First-principles data

crystal, symmetry, case, functional, remark, result, lab value
C₁₁H₁₁CaNO₇, No. 2, -, r²SCAN+rVV10, -, field gradient Vzz (Ca) 1.44 ×10²¹ V/m²; field gradient's asymmetry (Ca) 0.58; quadrupole coupling size (Ca) 1.42 MHz; highest NQR line (Ca) 0.293 MHz; field gradient Vzz (N) -7.12 ×10²¹ V/m²; field gradient's asymmetry (N) 0.10, -
Sc2Pd2HgAu, Amm2, -, HSE12s, -, volume 18.1 Å³/atom, -
ZnBa₃ON₂, No. 123, -, DFT (r2SCAN), -, "electrons per atom (filled shells, N 2p) 4.7; band centre from the valence band top (filled shells, N 2p) -1.48 eV", -
bixbyite In₂O₃, No. 206, +1.2% isotropic strain within the (001) plane, r²SCAN+D4, -, computed smallest direct gap 1.575 eV, unstrained In2O3 (Ia-3): band gap = 2.7 eV
VHfGe, No. 139, (110) face, DFT (PBEsol), -, surface energy 2.24 J/m2, -
IrNiSbO₆, No. 102, -, r²SCAN+U, -, "rms displacement at 298 K (Ni, c) 0.053 Å; rms displacement at 298 K (Ni, perpendicular to c) 0.061 Å; rms displacement at 298 K (Ir, c) 0.043 Å; rms displacement at 298 K (Ir, perpendicular to c) 0.047 Å; rms displacement at 298 K (Sb, c) 0.047 Å; rms displacement at 298 K (Sb, perpendicular to c) 0.052 Å", -
HfFeIrAl, F-43m, -, DFT (r2SCAN), -, shear modulus 128 GPa; Young's modulus 321 GPa; Poisson ratio 0.25; density 13 g/cm³; hydrostatic bulk modulus 216 GPa; universal anisotropy index 0.01, -
IrCsHBr₆, No. 1, -, r²SCAN+rVV10, -, hole mass (at 4° from a) 2.8 m_e; hole mass (at 7° from the normal to the ac plane) 4.7 m_e; hole mass (at 8° from c) 7.9 m_e, -
CuGaSTe, P-3m1, -, rVV10, without LO-TO splitting, top optical phonon 298 cm-1, -
Mn₃HgCl₈, No. 166, -, r²SCAN+U+rVV10, -, distance to the next valence band of its spin 0.00 eV, -
Sn₃Ni₂, No. 194, -, DFT (r2SCAN), -, resistivity times mean free path along worst axis 23.6 ×10⁻¹⁶ Ω m², -
Ga₂MgCa, No. 225, -, DFT (PBEsol), -, volume 20.7 Å³/atom, -
MnBiGeO₅, No. 15, -, r²SCAN+U, -, mean Bader basin volume (Bi) 17.5 Å³; mean Bader basin volume (Mn) 8.2 Å³; mean Bader basin volume (Ge) 7.8 Å³; mean Bader basin volume (O) 13.4 Å³, -
InYO₃, No. 194, -, DFT (PBEsol), without LO-TO splitting, top optical phonon 617 cm-1, "InYO3 (P63cm): highest zone-centre phonon = 611 cm⁻¹ (powder, 295 K, Raman)"
Y3FeAlS7, P63, -, r²SCAN shifted to the HSE06 gap, -, refractive index at 589 nm (across c) 2.46; refractive index at 589 nm (along c) 2.51, -
monoclinic HZO (001) [ferroelectric hafnia (100)]/silica (001) [P4₁2₁2] stack, -, -, r²SCAN+rVV10, -, shortest distance across 1.63 Å; interface dipole -0.437 eV, -
ScSiSe3, R-3, electrons, r²SCAN + spin-orbit coupling, -, highest power factor over relaxation time (300 K) 17 ×10¹⁰ W/(m K² s); highest power factor over relaxation time (600 K) 34 ×10¹⁰ W/(m K² s); highest power factor over relaxation time (900 K) 45 ×10¹⁰ W/(m K² s), -
hcp Al, P63/mmc, "+1.6% uniaxial strain along [0001], other dimensions held", DFT (LDA), -, lowest optical phonon at the zone centre (negative if imaginary) 135.6 cm⁻¹, -
Ni₆CoW, No. 123, -, EAM (force field), without LO-TO splitting, top optical phonon 315 cm-1, -
NiPuC₂, No. 38, -, time-dependent r²SCAN, -, main peak of electron energy loss by TDDFT 32.9 eV, -
Mn₂₃Lu₆, No. 225, -, DFT (r2SCAN), -, states at the Fermi level 0.47 per eV per atom, -
Al₄Co₄TaTi₃, No. 25, -, DFT (LDA), doubtful: it includes the strain energy of another functional's geometry, energy of formation -0.30 eV/atom, -
CaPtInSn, Amm2, -, DFT (r2SCAN), -, unscreened plasma energy of free electrons 4.23 eV; least unscreened plasma energy over polarisations 3.71 eV; lowest plasmon 12.38 eV; plasmonic quality −ε1/ε2 at 633 nm 0.04; sunlight absorbed by an opaque piece 43 %; daylight through a 10 nm film 26 %, -
AlNi₂Sc₈, No. 12, -, DFT (r2SCAN), -, resistivity times mean free path along worst axis 69.6 ×10⁻¹⁶ Ω m², -